Compound  Symmetry  System  Functional  Result  experimental value
MnTi5Sb2O16  Pmmm  -  r2SCAN+U  density 5.05 g/cm³; energy above competing phases 25 meV/atom  -
Lu2In4O9  P-3c1  -  DFT (r2SCAN)  density-of-states mass of the electrons 0.28 mₑ; electron mass in the lightest direction 0.28 mₑ; electron mass in the heaviest direction 0.31 mₑ; electrons' distance to the next band at their edge 1.10 eV; density-of-states mass of the holes 11.29 mₑ; hole mass in the lightest direction 4.97 mₑ  -
Hf2V3Os  R-3m  -  DFT-PBEsol  logarithmic mean energy of the phonons that couple 17.5 meV; product of λ and the phonons' mean square energy 116 meV²  -
beta-cristobalite silicon(IV) oxide  I-42d  (001) in-plane biaxial strain of -1%  DFT-PBEsol  mean electron effective mass 0.55 electron masses  SiO2 (amorphous): electron mass 0.5 m_e (film, tunnelling effective mass, thermally grown thin oxide, Fowler-Nordheim tunnelling)
CoCuGa3  P4mm  -  DFT (r2SCAN)  calculated band gap 0.00 eV  -
B1 caesium hydride  -  -  a fit to the RPA's screening (on r2SCAN's bands)  inverse range of the screening 1.12 Å⁻¹  -
AgNiF3  R-3c  -  r2SCAN linear response, mean field  mean-field Néel temperature by linear response 307 K  -
TmIr  Pm-3m  -  DFT (r2SCAN)  density 15.87 g/cm³; states at Fermi level 0.25 per eV per atom  -
Ra2SrCa  F-43m  -  PBEsol with the coupling to phonons  Sommerfeld coefficient γ 17.08 mJ/(mol K²)  -
KNbWO6  Pnma  -  r2SCAN, of the electrons alone, at long wavelengths  refractive index 2.128; birefringence 0.128  -
Nb2CAs MAX phase  -  -  DFT (r2SCAN)  share of sunlight that a flat surface absorbs 43 %; plasmonic quality −ε1/ε2 at 800 nm 0.07; reflectance at 800 nm 59 %; transmittance of daylight through a film 10 nm thick 24 %; contrast of the reflectance between polarisations at 800 nm 13 points; ratio of the second-greatest to the greatest of the three principal plasma energies 0.87  -
Ac2Hf3O9  P-3c1  -  DFT (r2SCAN)  net magnetic moment 0.00 μB per atom  -
TiVCu2Sn2  P6_3/mmc  -  DFT (r2SCAN)  largest atomic moment 2.26 μB; magnetisation 0.00 T; size of the spin polarisation at Fermi level 0.0 %; lead of parallel spins over the best other order -5.4 meV per magnetic atom  -
BaH2  P63/mmc  -  DFT (r2SCAN)  net magnetic moment 0.00 μB per atom  -
NaAlS2  P-3m1  -  DFT (r2SCAN)  density 2.64 g/cm³; energy above competing phases 48 meV/atom; cohesive energy 4.02 eV/atom  -
CoTe2  P-3m1  no spin  r2SCAN+rVV10  density 7.74 g/cm³; cohesive energy 3.50 eV/atom; states at Fermi level 0.445 per eV per atom  CoTe2 (marcasite, Pnnm): density 8 g/cm³ (from X-ray cell), cohesive energy 3.1 eV per atom (atomization enthalpy at 298 K, emf cell)
PdAu2Cl4  I4/m  -  r2SCAN+rVV10  net magnetic moment 0.00 μB per atom  -
magnesium monoxide  -  under 6 GPa  GW (G0W0@PBE)  calculated smallest direct gap 7.596 eV  MgO (Fm-3m) at ambient pressure: band gap 7.8 eV
AcTc2C2  Fddd  -  DFT (r2SCAN)  density 9.87 g/cm³; energy above competing phases 75 meV/atom; cohesive energy 6.36 eV/atom; states at Fermi level 0.40 per eV per atom  -
Ba2BP2  C2/m  -  DFT (r2SCAN)  formation energy -0.91 eV per atom  -
CsTa(PO4)2  P-3  -  r2SCAN+rVV10  density 4.33 g/cm³; energy above competing phases -23 meV/atom; cohesive energy 5.97 eV/atom  -
EuZnGaO4  R3m  -  DFT (r2SCAN)  density 6.56 g/cm³; energy above competing phases 78 meV/atom; cohesive energy 4.85 eV/atom  -
MoSTe  P3m1  substitutional vanadium impurity at the Mo site (site 4 of 4), dopant: V, 8.33%  rev-vdW-DF2  lattice constant a 3.352 Å; mean distance from the doped site to its 6 nearest neighbours 2.524 Å; change in volume per atom -0.150 %  -
CaZn2P2  P-3m1  -2% uniaxial strain along [0001]  PET-OMat-S (machine-learned potential)  mean lattice thermal conductivity at 300 K 5.699 W/(m K); lattice thermal conductivity across the c axis at 300 K 6.087 W/(m K); lattice thermal conductivity along the c axis at 300 K 4.924 W/(m K); mean lattice thermal conductivity at 300 K with a single isotope of each element 5.874 W/(m K)  unstrained CaZn2P2 (P-3m1): thermal conductivity 3.3 W/(m K) (295 K, experimental lattice thermal conductivity)